Simulation summary

crystal  symmetry  system  expt.  method  remark  mean atomic volume [Å3/atom]
monoclinic TaNiAl₆  No. 5  -  -  SevenNet-l3i5 (machine-learned potential)  doubtful: it relaxed to a cell whose proportions differ from the given one's by over 8%  15
monoclinic CaCe₂I₆  No. 12  -  -  r2SCAN+rVV10  -  40
LiSnAs  P63mc  -  -  r2SCAN+rVV10  -  26
tetragonal Zr₂CuAl₈  No. 123  -  -  DFT-PBEsol  -  17
triclinic C₄H₁₅N₅O₅S  No. 2  -  volume 8.98 Å³/atom (293 K, diffraction)  r2SCAN+rVV10  -  8
tetragonal oxygen  No. 139  P = 4 GPa, initial space group I4/mmm  -  r2SCAN+rVV10  -  9
monoclinic AuSb₃O₆  No. 10  -  -  DFT-r2SCAN  -  15
ScHgZnAl  F-43m  -  -  DFT-r2SCAN  -  18
rhombohedral AlSi₆  No. 166  -  -  DFT-r2SCAN  -  20
CaTe3  Aea2  -  -  DFT-r2SCAN  -  34
monoclinic Pb₃Sn₂GeTe₆  No. 12  -  -  r2SCAN+rVV10  -  32
Ba3Au2  P-3m1  -  -  DFT-r2SCAN  -  38
orthorhombic Na₂Au₂Zn  No. 71  -  -  DFT-r2SCAN  -  21
orthorhombic SrLaCuSeS₂  No. 63  -  -  r2SCAN+rVV10  -  25
orthorhombic Ag₂Cu₃Al₈  No. 65  -  -  MACE-MPA-0 (machine-learned potential)  -  17
triclinic ordered Sb₂Se₀.₇₅S₂.₂₅  No. 2  -  -  HSE06+D3  -  24
monoclinic bismuth vanadate  No. 12  -  BiVO4 (Pbcn): volume 13.51 Å³/atom (diffraction)  DFT-PBEsol  -  16
orthorhombic Ag₂Nb(S₂)(P₂S₆)  No. 62  -  volume 20.92 Å³/atom (diffraction)  rev-vdW-DF2  -  21
monoclinic nickel phosphorus triselenide  No. 12  (001) in-plane biaxial strain of +2.4%  -  rVV10  not the ground state  23
orthorhombic MnRh₅Pt₆  No. 71  -  -  DFT-r2SCAN  -  15
tetragonal V₄MoMn  No. 123  -  -  DFT-r2SCAN  -  13
stannite Cu2ZnSiTe4  I-42m  at 1.5 GPa  -  PET-OMat-S (machine-learned potential)  -  27
monoclinic Ca₃Al₈ZrO₁₆  No. 8  -  -  DFT-r2SCAN  -  10
monoclinic Li₂TaO₃  No. 11  -  -  DFT-r2SCAN  -  10
VPdAu  Pmmm  -2% uniaxial strain along [001]  -  DFT-r2SCAN  -  15
tetragonal Mn₅B₃  No. 140  -  -  MACE-MPA-0 (machine-learned potential)  -  9
cubic Ca₃InO  No. 221  at 4 gigapascals  -  rMS-RPBEl  -  22
monoclinic AgSb₃O₆  No. 10  -  -  DFT-r2SCAN  -  15
orthorhombic HfTaCo  No. 69  -  -  DFT-r2SCAN  -  16
SiO2  C2221  -  volume 15.08 Å³/atom (diffraction)  PET-OMat-S (machine-learned potential)  -  16
orthorhombic Au₆CdAg  No. 65  -  -  DFT-r2SCAN  -  18
tetragonal ordered Hf₀.₅Ti₀.₅O₂  No. 88  -  -  DFT-r2SCAN  -  11